r2SCAN predicts that the (11-23) surface of Ti8O13 in R-3 has a surface ionization energy of 3.70 eV.

r2SCAN predicts that a (101)-oriented surface of trimolybdenum phosphide (Mo3P) in I-42m (terminated by 2 P, with Mo beneath) has a vacuum work function of 4.60 eV.

r2SCAN+D3(BJ)-ATM gives C5H5BO4 in P2_1/c (ε_biax = -2.4% in the (001) plane) an average volume per atom of 9.3 Å³ per atom. Measurements on unstrained C5H5BO4 (P21/c) find a volume of 9.85 Å³/atom (100 K, diffraction).

r2SCAN gives Ir3Rh7 in C2/m a formation energy from the elements of -0.01 eV/atom.

r2SCAN+rVV10 predicts that cubic ZnS(100) covered by t-HfO2(100) has a work of separation of 1.16 J/m2, a minimum interfacial distance of 1.96 Å and an interfacial dipole of -0.887 eV.

r2SCAN+U predicts that Al2Cu5FeO13Sc4 in P-6m2 has a max. atomic moment of 3.66 μB, a spontaneous magnetization of 0.00 T and a ferromagnetic stabilization energy relative to the lowest competing magnetic order of -334 meV per magnetic atom.

r2SCAN predicts that NbRhTa14 in Cmmm has an average volume per atom of 17.7 Å³ per atom.

r2SCAN with HSE06 band edges gives an O interstitial in Ca4NiO6 in R-3c (remark: further charges may be stable) a transition level ε(+2/+1) measured from the VBM of 0.01 eV, a transition level ε(+2/+1) measured down from the CBM of 3.03 eV, a transition level ε(+1/0) measured from the VBM of 0.58 eV and a transition level ε(+1/0) measured down from the CBM of 2.46 eV.

r2SCAN+rVV10 gives tetragonal Mo2N(001) covered by hexagonal WC(10-10) a work of separation of 4.35 J/m2, a minimum interfacial distance of 2.00 Å and a work function of the film minus that of the substrate of 1.80 eV.

r2SCAN gives Cu2Si in I41/amd a Fermi-level DOS projected onto Cu 3d orbitals (per eV per Cu atom) of 0.091 and a Fermi-level DOS projected onto Si 3p orbitals (per eV per Si atom) of 0.30.

r2SCAN+rVV10 predicts that C10H16Cl2N2O4 in P2_1/c has an electron effective mass at 10° from the normal to the ab plane of 47 m₀.

PBEsol predicts that Pb2Cd2S3Te in Pm (+1.5% uniaxial strain along [010]) (remark: without LO-TO splitting) has an ω_max(Γ) of 290 cm-1.